Calculated properties

| Formula | Space group | System | Theory | Remark | Result | observed |
|---|---|---|---|---|---|---|
| antifluorite Na<sub>2</sub>O | - | - | DFT-PBEsol | - | lowest optical phonon frequency at Γ (imaginary shown as negative) 239.2 1/cm; lattice thermal conductivity at 300 K, averaged over x, y and z 8.055 W/m-K; κ<sub>l</sub>,avg (300 K, no isotope scattering) 8.056 W/m-K | - |
| Ba<sub>2</sub>N | R-3m | biaxially strained by +2% in the (0001) plane | optB88-vdW | - | lowest optical phonon frequency at Γ (imaginary shown as negative) 63.25 1/cm | - |
| TiGe3 | I4/mmm | - | DFT-PBEsol | - | lowest optical phonon frequency at Γ (imaginary shown as negative) 47.72 1/cm | - |
| ScInN2 | P4/mmm | - | DFT-PBEsol | - | lowest optical phonon frequency at Γ (imaginary shown as negative) 150.7 1/cm | - |
| W2RuCu | I4/mmm | - | DFT-r2SCAN | - | lowest optical phonon frequency at Γ (imaginary shown as negative) 35.91 1/cm | - |
| SrAgAs | P6<sub>3</sub>/mmc | uniaxial strain ∥ [1-100]: -2.4% | MACE-MPA-0 (machine-learned potential) | - | lowest optical phonon frequency at Γ (imaginary shown as negative) 59.24 1/cm | - |
| IrAgCu2 | I-4m2 | - | DFT-r2SCAN | - | lowest optical phonon frequency at Γ (imaginary shown as negative) 123.3 1/cm | - |
| CsCl-type PdCu | - | under biaxial strain of +2.4% in the (001) plane, other dimensions fixed | DFT-PBEsol | - | lowest optical phonon frequency at Γ (imaginary shown as negative) 196.5 1/cm; e-ph resistivity at 300 K (I ∥ ab) 5.114 μΩ-cm; ρ<sub>c</sub> (phonon-limited, 300 K) 5.016 μΩ-cm; electron-phonon coupling strength λ 0.119; electronic mean free path at T = 300 K 25.86 nm | unstrained PdCu (Pm-3m): resistivity 5.48 μΩ cm (polycrystal, 295 K, resistometry) |
| cubic BAs | F-43m | biaxially strained by -2.4% in the (111) plane | DFT-PBEsol | - | lowest optical phonon frequency at Γ (imaginary shown as negative) 708.9 1/cm; lattice thermal conductivity at 300 K, averaged over x, y and z 1201 W/m-K; κ<sub>L</sub> (⊥ c, 300 K) 1212 W/m-K; lattice thermal conductivity κ<sub>L</sub> along c at 300 K 1177 W/m-K; κ<sub>l</sub>,avg (300 K, no isotope scattering) 1367 W/m-K | unstrained BAs (F-43m): thermal conductivity 1200 W/(m K) (300 K); unstrained BAs (zincblende, F-43m): thermal conductivity 11.4 W/(cm K), thermal conductivity 1300 W/(m K) (single crystal, 298 K) |
| fluorite-type SrCl<sub>2</sub> | Fm-3m | biaxially strained by +1% in the (001) plane | DFT (LDA) | - | lowest optical phonon frequency at Γ (imaginary shown as negative) 154.9 1/cm | - |
| W<sub>3</sub>Ni | Pm-3m | - | DFT-PBEsol | - | lowest optical phonon frequency at Γ (imaginary shown as negative) 152.5 1/cm | - |
| WRuSi | F-43m | - | DFT-PBEsol | - | lowest optical phonon frequency at Γ (imaginary shown as negative) 213.0 1/cm | - |
| SrMgSi | P-6m2 | - | DFT-PBEsol | - | lowest optical phonon frequency at Γ (imaginary shown as negative) 95.23 1/cm | - |
| MoSSe | P-6m2 | - | GFN1-xTB (tight binding) | doubtful: it relaxed to a cell whose proportions differ from the given one's by over 8% | lowest optical phonon frequency at Γ (imaginary shown as negative) 19.41 1/cm | - |
| Zn<sub>3</sub>STe<sub>2</sub> | I-4m2 | - | PET-MAD-S 1.6+D3(BJ) (machine-learned potential) | - | lowest optical phonon frequency at Γ (imaginary shown as negative) 56.48 1/cm | - |
| TiSiO4 | Cmmm | - | DFT-PBE | - | lowest optical phonon frequency at Γ (imaginary shown as negative) -44.10 1/cm | - |
| 2H-ZnS | - | biaxially strained by -0.75% in the (0001) plane | DFT-PBEsol | - | lowest optical phonon frequency at Γ (imaginary shown as negative) 68.40 1/cm; lattice thermal conductivity at 300 K, averaged over x, y and z 43.67 W/m-K; κ<sub>L</sub> (⊥ c, 300 K) 43.15 W/m-K; lattice thermal conductivity κ<sub>L</sub> along c at 300 K 44.71 W/m-K; κ<sub>l</sub>,avg (300 K, no isotope scattering) 50.22 W/m-K | unstrained ZnS (phase not stated): thermal conductivity 27 W/(m K) (polycrystal, CVD, multispectral grade); unstrained ZnS (wurtzite, P63mc): thermal conductivity 27 W/(m K) (in the basal plane); unstrained ZnS (zincblende, F-43m): thermal conductivity 26.4 W/(m K) (273 K, natural mineral) |
| AlB<sub>2</sub>N<sub>2</sub>P | P3m1 | - | BLYP | - | lowest optical phonon frequency at Γ (imaginary shown as negative) 171.3 1/cm | - |
| TaNbC | P3m1 | - | DFT-PBE | - | lowest optical phonon frequency at Γ (imaginary shown as negative) 143.2 1/cm | - |
| beta-CoAl | - | uniaxial strain ∥ [110]: +1.5% | SevenNet-l3i5 (machine-learned potential) | - | lowest optical phonon frequency at Γ (imaginary shown as negative) 283.2 1/cm | - |
| Al<sub>2</sub>GaP<sub>2</sub>As | I-4m2 | - | PET-MAD-S 1.6 (machine-learned potential) | - | lowest optical phonon frequency at Γ (imaginary shown as negative) 98.47 1/cm; lattice thermal conductivity at 300 K, averaged over x, y and z 45.13 W/m-K; κ<sub>L</sub> (⊥ c, 300 K) 51.67 W/m-K; κ<sub>l</sub>,avg (300 K, no isotope scattering) 46.32 W/m-K | - |
| Zr3Hf | Pm-3m | - | PET-OMAD-S (machine-learned potential) | - | lowest optical phonon frequency at Γ (imaginary shown as negative) 108.2 1/cm | - |
| Cd<sub>2</sub>HgSSe<sub>2</sub> | I-4m2 | - | DFT-PBEsol | - | lowest optical phonon frequency at Γ (imaginary shown as negative) 25.65 1/cm | - |
| Au<sub>6</sub>GaAlF<sub>12</sub> | R-3m | - | PET-MAD-S 1.6 (machine-learned potential) | - | lowest optical phonon frequency at Γ (imaginary shown as negative) -101.4 1/cm | - |
| B<sub>2</sub>AsSb | P-4m2 | biaxially strained by +1.2% in the (001) plane | PBE+D4 | - | lowest optical phonon frequency at Γ (imaginary shown as negative) 154.4 1/cm | - |
| HfTaN<sub>2</sub> | P-6m2 | in the unit cell of HfMoN<sub>2</sub> | PET-OMAD-S (machine-learned potential) | - | lowest optical phonon frequency at Γ (imaginary shown as negative) 123.0 1/cm | - |
| half-Heusler ZrCoAs | - | - | PET-OMat-S (machine-learned potential) | - | lowest optical phonon frequency at Γ (imaginary shown as negative) 210.0 1/cm; lattice thermal conductivity at 300 K, averaged over x, y and z 18.84 W/m-K; κ<sub>l</sub>,avg (300 K, no isotope scattering) 19.43 W/m-K | - |
| Hf3SiN4 | Pm-3m | - | DFT-PBEsol | - | lowest optical phonon frequency at Γ (imaginary shown as negative) -393.0 1/cm | - |
| Ti<sub>2</sub>Ta<sub>2</sub>NbNi<sub>5</sub> | P4/mmm | - | SevenNet-0 (machine-learned potential) | - | lowest optical phonon frequency at Γ (imaginary shown as negative) 40.57 1/cm | - |
| ordered AlAs<sub>0.5</sub>Sb<sub>0.5</sub> | P-4m2 | biaxially strained by +1% in the (001) plane | DFT-PBEsol | - | lowest optical phonon frequency at Γ (imaginary shown as negative) 75.78 1/cm | - |
| ZrWSi<sub>2</sub> | P-6m2 | - | PET-OMat-S (machine-learned potential) | - | lowest optical phonon frequency at Γ (imaginary shown as negative) 137.9 1/cm | - |
| ordered Nb<sub>0.5</sub>Ta<sub>0.5</sub>Mo | Cmmm | - | PET-OMat-S (machine-learned potential) | - | lowest optical phonon frequency at Γ (imaginary shown as negative) 84.21 1/cm | - |